Experimental results

FeCoPO5 (Pnma, 32 atoms per cell, diffraction) was studied experimentally, and its volume of the unit cell equals 348.8 Å³.
As measured, MgAs4Rh6 (P-6m2, 11 atoms per cell, diffraction) is found to have a volume of the unit cell of 165.4 Å³.
As measured, CeCuGe (P63/mmc, 6 atoms per cell, diffraction) is found to have a volume of the unit cell of 125.8 Å³.
As measured, Cu2Mg (Cu2Mg type (C15), Fd-3m, 24 atoms per cell) is found to have a volume of the unit cell of 348.9 Å³.
Cs2SnCl6 (K2PtCl6 type, Fm-3m, Z = 4) was studied experimentally, and its volume of the unit cell equals 1109 Å³.
As measured, KYbMo2O8 (Pbcn, Z = 4, 273 K, diffraction) is found to have a volume of the unit cell of 726.2 Å³.
PrCo2Ge2 (I4/mmm, 10 atoms per cell, powder X-ray diffraction) was studied experimentally, and its volume of the unit cell equals 167 Å³.
As measured, Cu2O (cuprite, Pn-3m, Z = 2, 299 K) is found to have a volume of the unit cell of 77.83 Å³.